Calculated properties

r2SCAN gives In₅RuZr (P4/mmm, tetragonal) an In 5p orbital occupancy per atom of 2.0 and a normalized first moment of the occupied In 5p projected density of states about EF of -3.66 eV.
r2SCAN with independent particles and HSE06's gap, where absorption reaches 1 per μm gives alpha-Li₂O (gap: HSE06, wavelength: 589, thickness: 500) (remark: by direct transitions alone, 0.51 eV above the indirect gap) an absorption onset (α = 1 μm⁻¹) of 7.16 eV.
HSE06 with spin–orbit coupling gives GaCd₂CuS₄ (Cm, monoclinic) a S (undoped, τ ∝ 1/DOS, 600 K) of -936 μV K⁻¹ and a S (undoped, τ ∝ 1/DOS, 900 K) of -620 μV K⁻¹.
r2SCAN predicts that Au₂AgBa₆P (R3, rhombohedral) has a P 3p orbital occupancy per atom of 5.0 and a normalized first moment of the occupied P 3p projected density of states about EF of -1.91 eV.
r2SCAN gives AgYGe (P6̄2m, hexagonal) an avg. Bader charge (Y) of 1.68 e, an avg. Bader charge (Ag) of -0.47 e and an avg. Bader charge (Ge) of -1.21 e.
r2SCAN predicts that Na₆O₉S₂ (Fm3̄m, cubic) (300 K) has a cubic force at classical thermal amplitudes (% of harmonic) of 15, a four-phonon percentage of the total scattering rate of heat-carrying phonons of 22 and an off-diagonal contribution to lattice thermal conductivity in percent of 14.
r2SCAN predicts that Gd₃CmZr₄O₁₄ (R3̄m, rhombohedral) has a magnitude of the Gd spin magnetic moment with spin-orbit coupling of 6.82 Bohr magnetons, a Cm spin moment magnitude (with SOC) of 6.22 Bohr magnetons and a net spin moment with SOC of 14.08 μB per formula unit.
r2SCAN gives a neutral Ni vacancy in Mg2Ni3B (R-3m) (24-atom cell, from the pure elements) an E_f of 1.78 eV.
r2SCAN with spin–orbit coupling gives mobile holes (h⁺) in Pb₈InRb₅ (R3̄m, rhombohedral) (remark: The undoped crystal's own electrons and holes change the coefficient by 10 μV/K or more up to 10¹⁹ per cm³ at 600 K and up to 10²⁰ at 900 K, and the second set's often at heavier doping and lower temperature too. Those values hang on the gap, and on giving electrons and holes the same relaxation time. r2SCAN usually makes a gap too narrow. HSE06 gives these bands a gap of 0.50 eV) a largest ratio of power factor to scattering time at 300 K of 18 ×10¹⁰ W/(m K² s), a largest ratio of power factor to scattering time at 600 K of 35 ×10¹⁰ W/(m K² s) and a largest ratio of power factor to scattering time at 900 K of 40 ×10¹⁰ W/(m K² s).
r2SCAN+rVV10 gives Ni(111) on LiYF4(101) (scheelite structure) (remark: this method failed a lab check: a work of adhesion's change between two substrates) a W_sep of 0.54 J/m^2, an adhesion energy Wad (capped at twice the metal's surface energy) of 0.54 J/m^2 and a contact angle θ of 141 deg.
r2SCAN+U gives CoSrBaF₆ (P3̄1c, trigonal) an opposite-spin valence band edge below the VBM of 0.87 eV and a conduction band edge splitting ΔEc between spin channels of 0.35 eV.
r2SCAN with HSE06 band edges predicts that the Zr_Y defect in M-NbYO₄ (remark: further charges may be stable) has a number of unpaired spins in charge state +1 of 0.00 and a number of unpaired spins in charge state 0 of 1.
MACE-MPA-0 (machine-learned potential) predicts that Ag2CoSnS4 (I-4) (+0.5% biaxial strain in the (001) plane) has an energy difference ΔE with respect to the unstrained lattice of 0.154 meV/atom and an avg. in-plane stress (+ = tension) of 0.213 GPa.
r2SCAN gives Sr₂Li₃C₆O₆N₆F (P6₃/m, hexagonal) a maximum phonon frequency of 1601 cm⁻¹, a highest zone-center longitudinal optical phonon frequency of 1593 cm⁻¹, an average phonon frequency ⟨ω⟩ of 619 cm⁻¹, a Debye temperature from the mean phonon frequency of 1187 K, a widest gap in the phonon density of states of 178 cm⁻¹ and a phonon zero-point energy EZP of 115.0 meV/atom.
CAM-B3LYP predicts that WBa₂O₅ (Pnma, orthorhombic) ([001]–[100] shear strain: +0.75%) has a calculated band gap of 7.51 eV. Experimentally, unstrained WBa2O5 (Pnma) has a band gap of 3.9 eV (powder, UV-vis diffuse reflectance).
HSE06 gives GaMgTm (P6̄2m, hexagonal) a σ/τ (undoped, 300 K) of 73 ×10¹⁸ per Ω m s, a σ/τ (undoped, 600 K) of 75 ×10¹⁸ per Ω m s and a σ/τ (undoped, 900 K) of 77 ×10¹⁸ per Ω m s.